ZnGeF₆ (space group R-3) by DFT-HSE06 -> calculated smallest direct gap 7.22 eV, density 4.14 g/cm3, formation energy with respect to competing phases -78 meV/atom
ordered Sn₀.₁₂₅Si₀.₈₇₅ (space group P-4m2) by DFT-PBEsol -> wavenumber of the lowest-lying optical phonon at the Brillouin zone centre (negative if imaginary) 74.82 cm⁻¹, isotropic average of the lattice thermal conductivity tensor at 300 K 33.80 W/mK, κ_L (⊥ c, 300 K) 42.25 W/mK, phonon thermal conductivity along the c-axis at 300 K 16.91 W/mK, lattice thermal conductivity (κ_xx + κ_yy + κ_zz)/3 at 300 K with one isotope per element 36.36 W/mK
Ge₅Si (space group P3m1), +1.5% biaxial strain in the (11-20) plane by PBE0 -> calculated band gap 1.4 eV
GdReO₄Br₂ (space group I-4m2) by DFT-r2SCAN -> total magnetic moment per atom 0.0 Bohr magnetons per atom
Zr₃Ni₃Sb₄ (space group I-43d), element: Sb by r2SCAN+rVV10, harmonic -> r2SCAN frequency of the lowest optical mode at Γ (negative values denote imaginary frequencies) 95 cm⁻¹, highest Γ-point phonon frequency without LO-TO splitting (r2SCAN) 278 cm⁻¹, lowest cell-doubling phonon frequency (r2SCAN, negative if imaginary) 65 cm⁻¹, r2SCAN most negative phonon frequency (0 if no imaginary modes) 0 cm⁻¹, phonon cutoff frequency from r2SCAN 278 cm⁻¹, mean phonon wavenumber at the r²SCAN level 161 cm⁻¹
Cs₆O₂Te (space group P-31m) by r2SCAN+rVV10 -> calculated band gap 1.8 eV
ScNbRhH₂ (space group P4/nmm) by linear response in PBEsol -> λ_e-ph 0.53
ScBe₅ (space group P6/mmm) by DFT-r2SCAN -> phonon-limited resistivity at 300 K along the most conductive direction (r2SCAN) 8.09 μΩ-cm, maximum-to-minimum directional resistivity ratio from the r²SCAN functional 1.27, r2SCAN electron-phonon resistivity at 77 K in the Ziman approximation 0.48 μΩ-cm, temperature coefficient of the phonon-limited resistivity at 300 K in r2SCAN 0.51 % per K, Drude transport lifetime τ_tr at T = 300 K 17.6 fs, r2SCAN plasma frequency 5.44 eV
LiMgGa (space group P3m1), wavelength: 300, thickness: 10 by DFT-PBEsol -> minimum principal-axis plasma energy ħω_p,min 4.87 eV, reflectivity R(λ = 300 nm) 81 %, localized surface plasmon resonance quality factor −ε_1/ε_2 at 300 nm 2.60, lightness L* 87, color coordinate a* 0.00, color coordinate b* -7
LiFeCoGe (space group I-4m2) by DFT-r2SCAN -> mean atomic volume 12 Å^3/atom
Sc₈Ni₅Si₇ (space group Amm2) by DFT-PBE -> total magnetic moment per atom 0.0 Bohr magnetons per atom
K2NiF4-type Rb₂MgF₄ (space group I4/mmm) by DFT-r2SCAN -> r2SCAN-calculated ε_inf 2.08
AgInTe₂ (space group I-42d) by PET-OMAD-S (machine-learned potential) (remark: without LO-TO splitting) -> highest optical phonon frequency at Γ 166 cm⁻¹; vs expt.: highest zone-centre phonon 168 cm⁻¹ (far-infrared reflectivity)
CsAu (space group Pm-3m) by an independent-particle absorption spectrum (r2SCAN+rVV10, shifted to HSE06's gap) (remark: by direct transitions alone, 0.59 eV above the indirect gap) -> photon energy at which the absorption coefficient reaches 1 μm⁻¹ 1.66 eV
ordered Cd₀.₅Hg₀.₅S (space group P-4m2) by r2SCAN+D4 -> reciprocal of the direction-averaged inverse hole effective mass 0.198 m_0
Mn₂CuSi₄ (space group Cmcm) by DFT-PBE -> maximum site-projected spin moment 0.950 μ_B
NaAgAl₂Te₄ (space group I-4) by DFT-HSE06 -> calculated smallest direct gap 2.44 eV
Ni4Al3Sn (space group P4/mmm) by DFT-r2SCAN -> density 7.14 g/cm3, formation energy with respect to competing phases 92 meV/atom, cohesion energy 4.55 eV atom⁻¹, total density of states (TDOS) at E_F 0.35 per eV per atom
B2 CoAl (space group Pm-3m), -1.5% biaxial strain in the (001) plane, other dimensions held by DFT-r2SCAN -> calculated band gap 0.0 eV; vs expt.: unstrained CoAl (Pm-3m): band gap 0 eV (metallic, no gap)
fluorite-type PtGa₂, +2.25% shear strain between [110] and [001] by DFT-PBE -> density of states within about 0.2 eV of the Fermi energy 0.419 states/eV per atom, Fermi-surface average of v_F 9.778 10⁵ m/s, strain energy E_s 0.882 meV/atom, shear stress τ 0.671 GPa
Ga₂AlNP₂ (space group Imm2) by SevenNet-l3i5 (machine-learned potential) -> Θ_D (elastic) 407.1 K
K₃Sn₂GeSb₃ (space group P3m1) by r2SCAN+rVV10 -> conduction-band effective mass 0.15 m_0
TiSe (space group I41md) by DFT-r2SCAN -> mean atomic volume 17 Å^3/atom; vs expt.: TiSe (P63/mmc): volume 17.06 Å³/atom (diffraction)
1T-TiTe₂, sheet, 4 layers by PBE+D3(BJ) -> density of states within about 0.2 eV of the Fermi energy 0.490 states/eV per atom